Simulation summary

formula, space group, system, functional, computed VBM–CBM gap [eV], experimental value
orthorhombic Ir2PdZn3, #65, -, HSE, 0.0, -
tetragonal ordered CdSe0.5Te0.5 (110) surface, #122, 8.9 Å film, HSE, 2.2, -
tetragonal Sc2Rh4CdAl, #123, on the lattice of Sc2Rh4TlAl, HSE, 0.0, -
cubic YLaAl4, #216, -, AM05, 0.0, -
monoclinic LiCe2Ag3S6, #12, -, HSE, 1.3, -
Sr2PtAuGa12, I4/mmm, -, HSE03, 0.0, -
hexagonal YPdBi, #186, -, r²SCAN, 0.0, "YPdBi (F-43m): band gap = 0.1 eV (4.6 K, scanning tunnelling spectroscopy)"
NaBa2IO6, Fm-3m, -, HSE, 4.4, -
trigonal SrMg2N2, #164, -, HSE, 2.9, -
orthorhombic SrCa2H6, #71, -, HSE, 1.3, -
orthorhombic CuSb, #63, -, r²SCAN, 0.0, -
hexagonal Ba3InCl3F6, #176, -, HSE, 5.7, -
orthorhombic KLiPaS3, #63, -, HSE, 2.4, -
triclinic C10H6Se2, #2, -, M05-2X, 5.4, -
MgCd5S4Te2, P3m1, -, PBEsol0, 1.4, -
orthorhombic BeZn3S4, #42, -, SOGGA11, 2.5, -
cubic Ca3CdO4, #221, -, HSE, 2.6, -
Y2O2S, Immm, -, r²SCAN, 3.5, Y2O2S (P-3m1): band gap = 4.8 eV
tetragonal ordered In0.5Al0.5Sb, #115, at 2 GPa, M06-SX, 1.5, -
rhombohedral InSCl, #160, -, M06-HF, 8.3, -
cubic Cs3Co(NO2)6, #202, -, HSE, 4.5, -
monoclinic Ca3Mn2N4, #12, -, r²SCAN, 0.0, -
Tl2TeCl4Br2, I4/m, -, ωB97X, 7.2, -
CrN, P-6m2, on the lattice of MoN, MS-B86bl, 0.0, -
RhV4S8, P-1, -, HSE, 0.9, -
orthorhombic Zr2TaNbGe2, #71, +3% biaxial strain in the (001) plane, r²SCAN, 0.0, -
LiB6N4, P-3m1, -, HSE, 0.0, -
black phosphorus (P), -, +4.5% shear strain between [100] and [001], HSE06+D3(BJ), 0.0, "unstrained P (orthorhombic black phosphorus (A17), Cmce): band gap = 0.35 eV"
orthorhombic TaFeRhPt, #47, -, r²SCAN, 0.0, -
monoclinic Ca7SnNb8F48, #8, -, HSE, 2.0, -
tetragonal AgAl3Bi2Se2, #115, at 2 GPa, HSE, 0.5, -
trigonal CsInNpBr6, #149, -, HSE, 1.9, -